Calculations on platinum monosilicide (PtSi) (space group I4/mcm) with PBEsol with spin–orbit coupling yield a Drude plasma frequency of 2.8 eV, a Fermi velocity vF (rms) of 0.62 ×10⁶ m/s, a density of states at the Fermi level for both spins of 0.16 per eV per atom, an electron-phonon coupling parameter λep of 0.19, a transport electron-phonon coupling constant of 0.18 and a median phonon energy weighted by α_tr²F(ω)/ω of 11 meV. When PtSi (Pnma) is measured, the plasma energy is 3.69 eV (film, IR ellipsometry).
With r2SCAN meta-GGA, we obtain for Y₂NiRu₃ (space group R-3m) a Drude plasma frequency in the a direction of 4.1 eV and a plasma energy along the c axis of 1.5 eV.
With r2SCAN meta-GGA, we obtain for La₃TiSb₅ (space group P6₃/mcm) a Drude plasma frequency of 3.1 eV, a Fermi velocity vF (rms) of 0.53 ×10⁶ m/s, a logarithmic moment ωln of the Eliashberg function of 12 meV, an α²F(ω)/ω-weighted RMS phonon energy of 15 meV, a λ⟨ω²⟩ of 77 meV² and a phonon energy at which the cumulative electron-phonon coupling λ(ω) reaches half its total of 13 meV.
Calculations on Sc8InS4 (space group I4/m) with r2SCAN meta-GGA yield a Drude plasma frequency of 2.0 eV, a Fermi velocity vF (rms) of 0.31 ×10⁶ m/s, a logarithmic moment ωln of the Eliashberg function of 17 meV, an α²F(ω)/ω-weighted RMS phonon energy of 22 meV, a λ⟨ω²⟩ of 81 meV² and a phonon energy at which the cumulative electron-phonon coupling λ(ω) reaches half its total of 17 meV.